Within r2SCAN, HfNbCu2Sn4 (No. 99) is found to have an unscreened free-carrier plasma energy ħω_p of 2.64 eV, a lowest of the three principal unscreened plasma energies of 1.90 eV, a ħω of the lowest plasmon of 15.92 eV, a solar-weighted absorptance of an optically thick sample of 43 %, a T_vis of a 10 nm film of 17 % and a width of the hyperbolic frequency range of 0.00 eV. Within r2SCAN, Ti2Ga (No. 139) is found to have a cell volume per atom of 16 A^3/atom. Experimentally, Ti2Ga (P63/mmc) has a volume of 16.15 Å³/atom (diffraction). Conduction-band electrons in SrCaMgAsP (No. 36) was studied in r2SCAN + spin-orbit coupling, where its S at carrier concentration 1e+18 cm⁻³ and T = 900 K equals -556 μV K⁻¹, its S at carrier concentration 1e+19 cm⁻³ and T = 900 K equals -360 μV K⁻¹, its S at carrier concentration 1e+20 cm⁻³ and T = 900 K equals -180 μV K⁻¹ and its S at carrier concentration 1e+21 cm⁻³ and T = 900 K equals -81 μV K⁻¹. Within r2SCAN+rVV10, La6As2TeSe3 (C2/m) is found to have a cell volume per atom of 29 A^3/atom. Within r2SCAN, LaCo3P2 (Pmmn) is found to have an average QTAIM charge of La of 1.45 e, an average QTAIM charge of Co of 0.06 e and an average QTAIM charge of P of -0.82 e. P-3m1 Ge2As2Te5(0001) on P63/mmc InSe(0001) was studied in r2SCAN+rVV10 with HSE06 band edges, where its VBM of Ge2As2Te5 relative to InSe equals 0.909 eV and its CBM of Ge2As2Te5 relative to InSe equals 0.239 eV. Within r2SCAN, LaTiSbO6 (No. 163) is found to have a high-frequency relative permittivity of 4.24, a vibrational part of the static dielectric constant of 17.6, a refractive index of 2.06, a refractive index anisotropy (Δn) of 0.165, a below-gap reflectance of 0.120 and an electronic contribution to the polarizability of 15.2 Å³ per formula unit. Ni_{Mn} in AgCu2MnSe4 (No. 121) (1 in 4) was studied in PBEsol+DMFT, where its largest long-lived d-shell local moment in the paramagnetic state equals 3.773 μB and its maximum instantaneous local moment of a d shell equals 3.938 μB. Within r2SCAN+rVV10 with HSE06 band edges, monoclinic PrCuS2 (110) on top of chalcopyrite CuAlTe2 (103) (remark: 4f levels left out) is found to have a VBM of PrCuS2 relative to CuAlTe2 of -0.0730 eV and a CBM of PrCuS2 relative to CuAlTe2 of -0.127 eV. Mg on Cu's site in sulvanite Cu3NbS4 (P-43m) was studied in HSE06 (remark: further charges may be stable), where its transition level ε(+/0) measured from the VBM equals 1.87 eV and its transition level ε(+/0) measured down from the CBM equals 0.76 eV. Nb2FeNi3 (No. 194) was studied in r2SCAN, where its minimum Ni–Ni interatomic distance equals 2.37 Å, its shortest Fe–Ni distance equals 2.40 Å and its shortest Nb–Ni distance equals 2.76 Å. Conduction-band electrons in BaSr2O3 (No. 71) was studied in HSE06 + spin-orbit coupling, where its S at carrier concentration 1e+18 cm⁻³ and T = 900 K equals -654 μV K⁻¹, its S at carrier concentration 1e+19 cm⁻³ and T = 900 K equals -456 μV K⁻¹, its S at carrier concentration 1e+20 cm⁻³ and T = 900 K equals -263 μV K⁻¹ and its S at carrier concentration 1e+21 cm⁻³ and T = 900 K equals -97 μV K⁻¹. La5NiIn2 (No. 55) was studied in r2SCAN, where its g(EF) equals 1.01 per eV per atom. Within r2SCAN, the (111) surface of double perovskite Ba2MgMoO6 (top layer a half layer of Mg, then BaO3) is found to have an occupied surface-state level above the bulk VBM of 0.12 eV and a scalar surface stress ½ Tr f (positive if tensile) of -0.9 N/m. V_{Cu} (q = 0) in LaCu2F8 (No. 97) (33-atom cell, from the pure elements) was studied in PBEsol, where its defect formation enthalpy ΔHf equals 5.5 eV. Within r2SCAN+rVV10, the Pd (001)/fluorite-structured SrF2 (111) interface (remark: this method failed a lab check: a work of adhesion's change between two substrates) is found to have a W_sep of 0.61 J/m2, a work of adhesion (capped at twice the metal surface energy) of 0.61 J/m2 and a Young contact angle θY of 135 deg. Within r2SCAN+rVV10 with HSE06 band edges, Mg on La's site in LaYTe3 (Cmcm) (in the growth that favours it most) is found to have a formation energy with the Fermi level at midgap of 0.90 eV. Holes in Sr2(SeO4)F2 (C2/c) was studied in HSE06 + spin-orbit coupling, where its S at carrier concentration 1e+18 cm⁻³ and T = 600 K equals 726 μV K⁻¹, its S at carrier concentration 1e+19 cm⁻³ and T = 600 K equals 527 μV K⁻¹, its S at carrier concentration 1e+20 cm⁻³ and T = 600 K equals 329 μV K⁻¹ and its S at carrier concentration 1e+21 cm⁻³ and T = 600 K equals 132 μV K⁻¹. Within r2SCAN, Ba2Au5Ga5 (No. 38) is found to have a mass density of 10.3 g cm⁻³. UBi (No. 166) was studied in r2SCAN+rVV10, where its R(450 nm) equals 38 %, its R(550 nm) equals 38 %, its R(633 nm) equals 37 % and its R(650 nm) equals 37 %. Within r2SCAN+rVV10 with HSE06 band edges, V_{Bi} in BiInSe3 (No. 36) (in the growth that favours it most) (remark: further charges may be stable) is found to have a formation energy with the Fermi level at midgap of 1.15 eV. YRh4Sn3 (No. 166) was studied in r2SCAN, where its C11 equals 238 GPa, its C12 equals 138 GPa, its C13 equals 106 GPa, its C33 equals 110 GPa, its C44 equals 40.3 GPa and its C14 equals 2.3 GPa. YCr3Fe9 (No. 44) was studied in r2SCAN, where its enthalpy of formation equals 0.1 eV atom⁻¹. Within r2SCAN+SOC, the (11-20) surface of Zr4RuAlC2 (No. 187) (4.9 Å film) (remark: doubtful: it includes the strain energy of another functional's geometry) is found to have a surface energy γ of 2.2 J/m2. Within AM05, Mn2FeZn (P4/mmm) is found to have a cell volume per atom of 12 A^3/atom. GdMnSb2O8 (No. 3) was studied in PBEsol+DMFT, where its largest long-lived d-shell local moment in the paramagnetic state equals 3.919 μB and its maximum instantaneous local moment of a d shell equals 3.994 μB. A (001) film of CaPtH4 (about 10 Å thick (on the ordered crystal's own axes), with F for the outermost H) was studied in TM, where its theoretical band-gap energy equals 1.7 eV. Cu4GaP10 (No. 160) was studied in r2SCAN, where its C11 equals 151 GPa, its C12 equals 57.7 GPa, its C13 equals 45.9 GPa, its C33 equals 187 GPa, its C44 equals 35.8 GPa and its C14 equals 8.2 GPa. ZnC4N2H4I2 (No. 11) was studied in r2SCAN+rVV10 and r2SCAN, where its hole polaron coupling constant (Froehlich alpha) equals 4.43, its polaron binding energy for holes equals 81 meV and its mean LO phonon frequency ωLO equals 17 meV. Within r2SCAN+rVV10 with HSE06 band edges, P-3m1 ZrSe2(0001) on P63/mmc WS2(0001) is found to have a VBM of ZrSe2 relative to WS2 of -0.135 eV and a CBM of ZrSe2 relative to WS2 of -0.794 eV. beta-MoSi2 (P6222) (at 300 K) was studied in r2SCAN, where its lattice thermal conductivity (κl) along [100] equals 16 W/(m K), its lattice thermal conductivity κl in the b direction equals 16 W/(m K) and its phonon thermal conductivity parallel to c equals 25 W/(m K). Experimentally, MoSi2 (C11b, I4/mmm) has a thermal conductivity of 58.9 W/(m K). Experimentally, MoSi2 (tetragonal, I4/mmm) has a thermal conductivity of 50 W/(m K). Within r2SCAN+rVV10, C16H32N6NiO14 (No. 2) is found to have an electron band mass of 11.00 m₀.